[DFT-r2SCAN] Ag2SiTe3 (Cc, #9): volume = 30 Å³/atom
[DFT-r2SCAN] Na2GeTeO6 (P-31c, #163): volume = 12 Å³/atom; vs experimental value: volume = 11.96 Å³/atom (diffraction)